Measured properties

| composition | volume of the conventional unit cell, measured |
|---|---|
| K2TiSi3O9 (P63/m, Z = 2, diffraction) | 394.3 Å³, or 13.14 Å³ per atom |
| Cu2O (cuprite, Pn-3m, 6 atoms per cell) | 77.67 Å³, or 12.95 Å³ per atom |
| NH4H2AsO4 (tetragonal, paraelectric, I-42d, 48 atoms per cell, 216 K) | 454.9 Å³, or 9.48 Å³ per atom |
| Cs2AgCl3 (Pnma, 24 atoms per cell, diffraction) | 828.2 Å³, or 34.51 Å³ per atom |
| Mn3Pd20P6 (Fm-3m, Z = 4) | 1709 Å³, or 14.73 Å³ per atom |
| Tb2O2S (hexagonal, P-3m1, 5 atoms per cell) | 82.97 Å³, or 16.59 Å³ per atom |
| YRh3B (Pm-3m, 5 atoms per cell, polycrystal, powder X-ray diffraction) | 72.17 Å³, or 14.43 Å³ per atom |
| Al (Fm-3m, 4 atoms per cell) | 65.94 Å³, or 16.48 Å³ per atom |
| WSi2 (tetragonal, I4/mmm, Z = 2) | 81.81 Å³, or 13.63 Å³ per atom |
| C11H6N2 (P-1, Z = 2, 100 K, diffraction) | 410.4 Å³, or 10.80 Å³ per atom |
| LuHO (F-43m, Z = 4, X-ray powder diffraction) | 138.3 Å³, or 11.53 Å³ per atom |
| C14H18O12S2Zn (P-1, 47 atoms per cell, 295 K, diffraction) | 451.6 Å³, or 9.61 Å³ per atom |
| Ti2O3 (R-3c, hexagonal axes, Z = 6, diffraction) | 313.2 Å³, or 10.44 Å³ per atom |
| LuRu4B4 (I41/acd, Z = 8, X-ray diffraction) | 823.1 Å³, or 11.43 Å³ per atom |
| C2H4O3N5 (P21/c, Z = 4, 173 K, diffraction) | 547.6 Å³, or 9.78 Å³ per atom |
| Eu3S4 (Th3P4 type, I-43d, Z = 4) | 621.1 Å³, or 22.18 Å³ per atom |
| CdY2S4 (spinel, Fd-3m, Z = 8) | 1403 Å³, or 25.06 Å³ per atom |
| Mn3CoGe (P213, 20 atoms per cell, 10 K, neutron powder diffraction) | 259 Å³, or 12.95 Å³ per atom |
| Al2ZnO4 (Fd-3m, Z = 8, powder X-ray diffraction) | 527.8 Å³, or 9.43 Å³ per atom |
| SnSe2 (P-3m1, Z = 1, diffraction) | 76.92 Å³, or 25.64 Å³ per atom |
| PtF4 (Fdd2, 40 atoms per cell, 293 K, diffraction) | 508.6 Å³, or 12.71 Å³ per atom |
| MnO (Fm-3m, 8 atoms per cell, experimental column of Table I) | 88.12 Å³, or 11.02 Å³ per atom |
| CoCr2O4 (spinel, Fd-3m, 56 atoms per cell) | 578 Å³, or 10.32 Å³ per atom |
| Mn2Nb (MgZn2 type (C14), P63/mmc, 12 atoms per cell) | 165.1 Å³, or 13.76 Å³ per atom |